{"compound": "pyrochlore Ti2Gd2O7", "method": "DFT (r2SCAN)", "bulk modulus [GPa]": 202, "experiment": "bulk modulus 176 GPa (high-pressure X-ray diffraction)"}
{"compound": "Pd4SbP", "space_group": "Cmc21", "method": "DFT (r2SCAN)", "interband ε2 (3 eV)": 12, "interband ε2 (5 eV)": 6.7}
{"compound": "InHf3P", "space_group": "Cmcm", "method": "DFT (r2SCAN)", "resistivity times mean free path along worst axis [×10⁻¹⁶ Ω m²]": 27.3}
{"compound": "Rh3Ti2Hf3", "space_group": "Immm", "method": "DFT (r2SCAN)", "mean Bader charge (Hf) [e]": 1.27, "mean Bader charge (Ti) [e]": 0.75, "mean Bader charge (Rh) [e]": -1.77}
{"compound": "ZrI3(21-30)", "space_group": "P63/mcm", "system": "terminated by 0.5 I (out of ZrI), with half a layer of I, half a layer of I, ZrI0.5 (out of ZrI) and I beneath", "method": "r²SCAN+rVV10", "work function [eV]": 3.95}
{"compound": "InAsSb (Sb content 31.25%)/In0.75Ga0.25As0.5625Sb0.4375 on a (110) GaSb substrate", "method": "HSE06 + SOC", "remark": "a layer has next to no gap", "electron barrier from the first layer into the second [eV]": 0.151, "hole barrier from the first layer into the second [eV]": 0.00469, "calculated first layer's gap [eV]": 0.0413, "calculated second layer's gap [eV]": 0.197}
{"compound": "RuY3I3", "space_group": "P21/m", "method": "r²SCAN+rVV10", "remark": "metallic, and in good metals electrons carry most of the heat", "bulk over shear modulus": 1.61, "longitudinal sound speed [km/s]": 3.15, "transverse sound speed [km/s]": 1.84, "mean sound speed [km/s]": 2.04, "Debye temperature [K]": 192, "minimum lattice thermal conductivity [W/(m K)]": 0.38}
{"compound": "PtNiBa2N", "space_group": "P4/mmm", "method": "DFT (r2SCAN)", "mean Bader basin volume (Ba) [Å³]": 24.6, "mean Bader basin volume (Ni) [Å³]": 17.6, "mean Bader basin volume (Pt) [Å³]": 33.0, "mean Bader basin volume (N) [Å³]": 13.7}
{"compound": "amorphous Hf–La–Ti–O (20.4 at.% Hf, 7.6 at.% La, 6.6 at.% Ti and 65.4 at.% O)", "method": "r²SCAN+rVV10", "remark": "a learned potential made the glass", "density [g/cm³]": 7.66}
{"compound": "Pd2HfSr", "space_group": "P4/mmm", "system": "neutral antisite Sr on the Pd sublattice (Sr(Pd)), 32-atom supercell, elemental reference states", "method": "DFT (PBEsol)", "formation energy [eV]": 3.43}
{"compound": "Zr2ZnP", "space_group": "P21/m", "method": "DFT (r2SCAN)", "elastic constant (C46) [GPa]": 27.2}
{"compound": "Ag8SnSe6", "space_group": "Pmn21", "method": "r²SCAN, corrected for spin-orbit coupling", "remark": "it relaxed far from the starting structure", "formation energy [eV/atom]": -0.21, "experiment": "formation enthalpy -320.4 kJ/mol (EMF with Ag4RbI5 solid electrolyte)"}
{"compound": "BaWF8", "space_group": "P42/mbc", "method": "DFT (r2SCAN)", "density [g/cm³]": 6.00, "energy above competing phases [meV/atom]": -38, "cohesive energy [eV/atom]": 5.02}
{"compound": "Sn2La6SbTe3", "space_group": "C2/m", "method": "r²SCAN+rVV10", "mean Bader charge (La) [e]": 1.55, "mean Bader charge (Sn) [e]": -1.78, "mean Bader charge (Sb) [e]": -1.66, "mean Bader charge (Te) [e]": -1.35}
{"compound": "TaLi5O5", "space_group": "C2/m", "system": "self-trapped electron", "method": "DFT (r2SCAN)", "trapping energy [eV]": 0.42, "level below conduction band [eV]": 1.05, "distortion energy [eV]": 0.63}
{"compound": "NbTiZr2N4", "space_group": "P3m1", "method": "PET-OMat-S (machine-learned potential)", "lowest optical phonon at the zone centre (negative if imaginary) [cm⁻¹]": 93.67}